GdMnO3 [Pnma] by r2SCAN+U → calculated least direct gap 0.48 eV
As2PoTe2 [Pnma] by HSE → calculated least direct gap 0.41 eV
orthorhombic Zn3SeS2 [Imm2] by HSE → calculated least direct gap 2.83 eV, density 4.48 g/cm³, energy above competing phases 8 meV/atom
monoclinic LaTiO3Br [C2/m] by r2SCANh → calculated least direct gap 4.36 eV, density 4.98 g/cm³, energy above competing phases 24 meV/atom
cubic Ba2NiPoO6 [Fm-3m] by PBE0 → calculated least direct gap 1.72 eV, density 7.57 g/cm³
orthorhombic SrCuSF [Cmme] by HSE → calculated least direct gap 2.69 eV; vs measured: SrCuSF (P4/nmm): band gap 3.1 eV
rhombohedral Na5Si(PO4)3 [R-3] by GGA-PBEsol → calculated least direct gap 4.99 eV
cubic rubidium potassium sulfide (RbKS) [P-43m] by HSE → calculated least direct gap 3.08 eV